| formula | symmetry | system | experimental value | theory | remark | result |
|---|---|---|---|---|---|---|
| CuGeAsTe | Pmn21 | - | - | r2SCAN+rVV10 | - | D<sub>calc</sub> 5.86 g/cm³; E<sub>hull</sub> (compound itself excluded from the hull) 15 meV atom⁻¹; cohesive energy per atom 3.51 eV/atom; N(E<sub>F</sub>) 0.15 per eV per atom |
| NiAgKCl<sub>6</sub> | P312 | - | - | HSE06 | - | maximum magnitude of the atomic-sphere moment μ(Ni) 1.69 μ_B; maximum magnitude of the atomic-sphere moment μ(Ag) 0.63 μ_B; maximum magnitude of the atomic-sphere moment μ(Cl) 0.23 μ_B |
| 6H-perovskite CoBa<sub>3</sub>Sb<sub>2</sub>O<sub>9</sub> | - | at 600 kelvin | - | r2SCAN+U | - | lattice thermal conductivity (k<sub>L</sub>) 1.2 W/m·K; κ<sub>L</sub> (isotopically pure) 1.2 W/m·K; lattice thermal conductivity at a grain size of 100 nm 1.2 W/m·K; lattice thermal diffusivity 0.44 mm²/s; constant-volume heat capacity 2.71 MJ/(m³ K); mode-heat-capacity-weighted average anharmonic linewidth as a percentage of frequency 7.9 |
| SrAl2C2 | Amm2 | - | - | r2SCAN | - | computed VBM–CBM gap 1.47 eV |
| calcium difluoride | Fm-3m | calcium–fluorine divacancy (VCa–VF) | - | r2SCAN | the host may rearrange around v_Ca–v_F(+1); the host may rearrange around v_Ca(0) | pair binding energy for V<sub>Ca</sub><sup>×</sup> + V<sub>F</sub><sup>•</sup> -> (V<sub>Ca</sub>–V<sub>F</sub>)<sup>•</sup> (isolated defects minus complex) 0.68 eV |
| carbon bisulfide | Cmce | - | - | HSE06 | - | computed VBM–CBM gap 3.80 eV |
| CaSiAs<sub>2</sub> | I-42d | - | - | r2SCAN | - | electron mass m* in the basal (ab) plane 0.53 m₀; electron effective mass along c 0.52 m₀ |
| TiInNa<sub>2</sub>S<sub>4</sub> | P2/m | - | - | r2SCAN | - | m<sub>e</sub>* 1.10 m₀ |
| quartz (silicon(IV) oxide) | P3<sub>2</sub>21 | B at the Si position next to N at the O position (BSi–NO) | - | r2SCAN | - | transition level ε(0/+) measured from the VBM 1.66 eV; transition level ε(-/0) measured from the VBM 2.32 eV; transition level ε(2-/-) measured from the VBM 4.88 eV |
| PdRhY<sub>2</sub> | P4/mmm | - | - | r2SCAN | - | imaginary part of the dielectric constant due to interband transitions at 3 eV 7.9; imaginary part of the dielectric constant due to interband transitions at 5 eV 9.1 |
| C<sub>11</sub>H<sub>14</sub>BrNO<sub>3</sub>S | P-1 | - | - | r2SCAN+rVV10 | - | Pugh's ratio B/G 2.24; longitudinal wave velocity 3.19 km s⁻¹; transverse acoustic velocity 1.69 km s⁻¹; mean sound velocity v<sub>m</sub> 1.89 km s⁻¹; θ<sub>Debye</sub> 262 K; κ<sub>L</sub>,min 0.79 W/m·K |
| Pt<sub>12</sub>VSc<sub>3</sub> | P4/mmm | - | - | r2SCAN | - | ⟨V<sub>Bader</sub>⟩(Sc) 9.1 Å^3; ⟨V<sub>Bader</sub>⟩(V) 9.2 Å^3; ⟨V<sub>Bader</sub>⟩(Pt) 17.6 Å^3 |
| ordered Al<sub>0.5</sub>Ga<sub>0.5</sub> | Cmcm | - | - | r2SCAN | - | mean atomic volume 18.2 Å³/atom |
| Sn<sub>2</sub>Cd<sub>2</sub>BaNa<sub>2</sub> | R-3m | - | - | r2SCAN | - | modulus of the barium nuclear quadrupole coupling e²Qq/h 3.87 MHz; frequency of the uppermost Ba NQR line 1.93 MHz; electric field gradient (EFG) V<sub>zz</sub> at cadmium nuclei 18.1 ×10²¹ V/m²; Cd-site field-gradient asymmetry parameter 0.00; electric field gradient (EFG) V<sub>zz</sub> at tin nuclei -6.26 ×10²¹ V/m²; Sn-site field-gradient asymmetry parameter 0.00 |
| film of Ta(110) on HfO<sub>2</sub>(101) (tetragonal zirconia structure) | - | - | - | r2SCAN+rVV10 | - | interlayer distance at the interface 1.30 Å |
| Th<sub>2</sub>Cu<sub>3</sub>K<sub>3</sub>S<sub>7</sub> | Cmcm | - | optical gap 2.49 eV (at an unstated temperature, by optical spectroscopy) | r2SCAN+SOC | - | SOC-corrected r2SCAN band gap 1.60 eV |
| CsGa2Bi2 | I4/mmm | - | - | r2SCAN+rVV10 | - | nearest-neighbour Ga–Bi distance 2.87 Å; nearest-neighbour Cs–Bi distance 4.00 Å |
| Ga<sub>3</sub>PdNi<sub>4</sub>La<sub>2</sub> | P-4m2 | - | - | r2SCAN | - | plasma frequency 3.91 eV; rms Fermi velocity ⟨v_F²⟩^(1/2) 3.90 ×10⁵ m/s; electrical resistivity times electron MFP 13.4 ×10⁻¹⁶ Ω m²; lowest Drude plasma frequency 3.09 eV; maximum plasma frequency 4.26 eV; best-axis ρλ 11.2 ×10⁻¹⁶ Ω m² |
| ZnICl | Cmmm | - | - | HSE06 | - | computed VBM–CBM gap 4.21 eV |
| SnGe<sub>2</sub>O<sub>4</sub> | P4<sub>2</sub>/mbc | - | - | r2SCAN | - | Sn root mean square displacement (1D RMSD) at 298 K 0.075 Å; Ge root mean square displacement (1D RMSD) at 298 K 0.090 Å; O root mean square displacement (1D RMSD) at 298 K 0.095 Å |
| AgCuAl2S4 | I-42m | - | - | r2SCAN | - | highest longitudinal piezoelectric constant e 0.13 C/m2; longitudinal piezoelectric d constant maximised over direction 1.7 pC/N; maximum piezoelectric strain constant in shear 3.5 pC/N; absolute value of the hydrostatic piezoelectric modulus d<sub>h</sub> 0.0 pC/N; highest longitudinal piezoelectric coefficient g 25.1 mV m/N; maximum piezoelectric coupling k² for the thickness mode 0.2 % |
| non-crystalline Zn<sub>20</sub>Sn<sub>20</sub>O<sub>60</sub> | - | Cl at the O position (ClO), avg. over sites | - | HSE06 | this method failed its lab check; a learned potential made the glass; only 3 of 6 sites gave a value | transition level ε(-/0) measured from the VBM 2.51 eV; transition level ε(-/0) measured down from the CBM 0.02 eV |
| SnYLa<sub>2</sub>O | P4/mmm | - | - | r2SCAN | - | ε′(633 nm) 1.3; imaginary relative permittivity (2nk) at 633 nm 11 |
| Sr8MgIn2 | Immm | - | - | r2SCAN | - | D(E<sub>F</sub>) 0.49 per eV per atom |
| yttrium indate | P6<sub>3</sub>cm | vacancy on the O sublattice (VO), multiplicity 6, Wyckoff letter c, fractional position 0.31, 0, 0.1 | - | DD-RSH-CAM | further charges may be stable | emission FWHM at room temperature for hole capture in charge state +1 0.65 eV |
| Na<sub>3</sub>CrAsO<sub>7</sub>C | P2<sub>1</sub>/m | - | - | r2SCAN+U | - | electric field gradient (EFG) V<sub>zz</sub> at arsenic nuclei -2.99 ×10²¹ V/m²; As-site field-gradient asymmetry parameter 0.05; modulus of the arsenic nuclear quadrupole coupling e²Qq/h 22.5 MHz; frequency of the uppermost As NQR line 11.3 MHz |
| sodium aluminum molybdate | C2/c | - | - | r2SCAN | - | aluminum 3p occupation number per atom 0.6; barycentre of the filled part of the Al 3p band referenced to the valence band edge E<sub>v</sub> -4.22 eV; molybdenum 4d occupation number per atom 3.4; barycentre of the filled part of the Mo 4d band referenced to the valence band edge E<sub>v</sub> -3.65 eV; oxygen 2p occupation number per atom 4.8; barycentre of the filled part of the O 2p band referenced to the valence band edge E<sub>v</sub> -2.00 eV |
| AgYBaTe<sub>3</sub> | Cmcm | p-type conduction | - | r2SCAN+SOC | The undoped crystal's own electrons and holes change the coefficient by 10 μV/K or more up to 10¹⁸ per cm³ at 900 K, and the second set's often at heavier doping and lower temperature too. Those values hang on the gap, and on giving electrons and holes the same relaxation time. r2SCAN usually makes a gap too narrow. HSE06 gives these bands a gap of 1.09 eV | S at carrier concentration 1e+18 cm⁻³ and T = 300 K 370 μV/K; S at carrier concentration 1e+19 cm⁻³ and T = 300 K 188 μV/K; S at carrier concentration 1e+20 cm⁻³ and T = 300 K 82 μV/K; S at carrier concentration 1e+21 cm⁻³ and T = 300 K 23 μV/K |
| pyrophanite (manganese metatitanate) | R-3 | - | - | PBEsol+DMFT at 600 K | - | magnetic-ion contribution to the states at the poorer edge of the DMFT gap (0 if there is no gap or a wide band sets it) 1 % |
| Sn<sub>6</sub>Ta<sub>6</sub>Hf | P6/mmm | - | - | r2SCAN | - | mean atomic volume 20.7 Å³/atom |
| InRa<sub>2</sub>O<sub>3</sub>Br | P4/nmm | - | - | r2SCAN | - | ⟨q<sub>Bader</sub>⟩(Ra) 1.58 e; ⟨q<sub>Bader</sub>⟩(In) 1.82 e; ⟨q<sub>Bader</sub>⟩(O) -1.40 e; ⟨q<sub>Bader</sub>⟩(Br) -0.78 e |
| FeTi<sub>6</sub>Te<sub>2</sub> | P-62m | - | - | r2SCAN | - | avg. Im ε<sub>inter</sub> for λ from 800 to 2500 nm 37 |